Computed values

| Compound | Symmetry | Case | experimental value | Method | Remark | Calculated energy gap [eV] |
|---|---|---|---|---|---|---|
| trigonal Tl<sub>2</sub>NiPt<sub>3</sub>Se<sub>6</sub> | #164 | - | - | hybrid DFT (HSE06) | - | 0.26 |
| orthorhombic K<sub>3</sub>HCl<sub>2</sub> | #71 | - | - | hybrid DFT (HSE06) | - | 5.21 |
| monoclinic PtPd<sub>3</sub>P | #12 | (100) face, 10.9 Å slab | - | hybrid DFT (HSE06) | - | 0.00 |
| rhombohedral Pb<sub>4</sub>Hf<sub>3</sub>TeO<sub>13</sub> | #160 | - | - | DD-RSH-CAM with spin-orbit coupling | - | 2.99 |
| A-type yttrium oxide | #164 | under uniaxial strain of -1.2% in the [1-100] direction | unstrained Y2O3 (Ia-3): band gap = 5.6 eV (approximate) | hybrid DFT (HSE06) | - | 5.78 |
| YRu2Ga2 | I4/mmm | - | - | DFT (r2SCAN) | - | 0.00 |
| triclinic C<sub>12</sub>H<sub>8</sub>Br<sub>2</sub>CoN<sub>4</sub> | #2 | - | - | hybrid DFT (HSE06) | - | 2.82 |
| trigonal PbMgHgF<sub>6</sub> | #163 | - | - | hybrid DFT (HSE06) | - | 4.39 |
| orthorhombic ordered Cd<sub>0.5</sub>Zn<sub>0.5</sub>Se<sub>0.25</sub>Te<sub>0.75</sub> | #42 | - | - | hybrid DFT (HSE06) | - | 1.62 |
| trigonal ordered Sr<sub>0.25</sub>Ca<sub>0.75</sub>Zn<sub>2</sub> | #156 | - | - | DFT (r2SCAN) | - | 0.00 |
| AlSnF7 | P3121 | - | - | DFT (r2SCAN) | - | 5.73 |
| cubic Cu<sub>2</sub>As | #225 | - | - | hybrid DFT (HSE06) | - | 0.00 |
| rhombohedral Sc<sub>3</sub>S<sub>2</sub> | #167 | - | - | hybrid DFT (HSE06) | - | 0.00 |
| triclinic Bi<sub>2</sub>MnFeO<sub>6</sub> | #1 | - | - | hybrid DFT (HSE06) | - | 2.67 |
| Cs2HoLuS4 | P-3m1 | - | - | r2SCAN+rVV10 | 4f levels left out | 2.42 |
| monoclinic C<sub>12</sub>H<sub>6</sub>CdF<sub>2</sub>N<sub>2</sub>O<sub>4</sub> | #15 | - | - | hybrid DFT (HSE06) | - | 4.65 |
| tetragonal MnHfN<sub>2</sub> | #141 | - | - | hybrid DFT (HSE06) | - | 0.00 |
| rhombohedral LuBiMg<sub>2</sub>O<sub>6</sub> | #146 | - | - | hybrid DFT (HSE06) | - | 3.33 |
| tetragonal Y<sub>2</sub>AgZn<sub>4</sub>Ga<sub>3</sub> | #115 | - | - | DFT (PBEsol) | - | 0.00 |
| rhombohedral Na<sub>3</sub>InCl<sub>6</sub> | #146 | under 3 GPa pressure | - | DFT (PBEsol) | - | 3.88 |
| tetragonal Sc<sub>3</sub>NiAu<sub>2</sub> | #123 | - | - | PBEsol+DMFT | - | 0.00 |
| Cs2ZnGeS4 | C2 | - | - | hybrid DFT (HSE06) | - | 4.00 |
| tetragonal ordered BaHf<sub>0.5</sub>Zr<sub>0.5</sub>O<sub>3</sub> | #123 | ε<sub>biax</sub> = -2.4% in the (001) plane | - | DFT-LDA | - | 3.14 |
| rhombohedral Rb<sub>2</sub>Mg<sub>3</sub>ScF<sub>12</sub> | #166 | - | - | hybrid DFT (HSE06) | - | 0.00 |
| tetragonal YbSn | #123 | - | - | DFT (r2SCAN) | - | 0.00 |
| monoclinic CaLaCuTe<sub>3</sub> | #11 | (110) face, 7.7 Å slab | - | hybrid DFT (HSE06) | - | 1.93 |
| tetragonal Ba<sub>2</sub>Al<sub>6</sub>SnTe<sub>12</sub> | #85 | - | - | hybrid DFT (HSE06) | - | 1.76 |
| rhombohedral Al<sub>7</sub>P<sub>2</sub>Bi<sub>3</sub>Sb<sub>2</sub> | #160 | - | - | B3PW91 | - | 0.57 |
| monoclinic C<sub>4</sub>H<sub>9</sub>PO<sub>4</sub>S | #7 | under uniaxial strain of +1% in the [001] direction | - | rVV10 | - | 3.74 |
| MgCdScN | P2/m | - | - | HISS | - | 0.00 |
| orthorhombic ordered In<sub>0.2</sub>Al<sub>0.8</sub>Sb<sub>0.2</sub>As<sub>0.8</sub> | #44 | (001) in-plane biaxial strain of +1.5%, no out-of-plane cell relaxation | - | hybrid DFT (HSE06) | - | 1.55 |
| orthorhombic YBO<sub>2</sub>Se | #36 | - | band gap = 3.45 eV (optical) | DFT (r2SCAN) | - | 2.77 |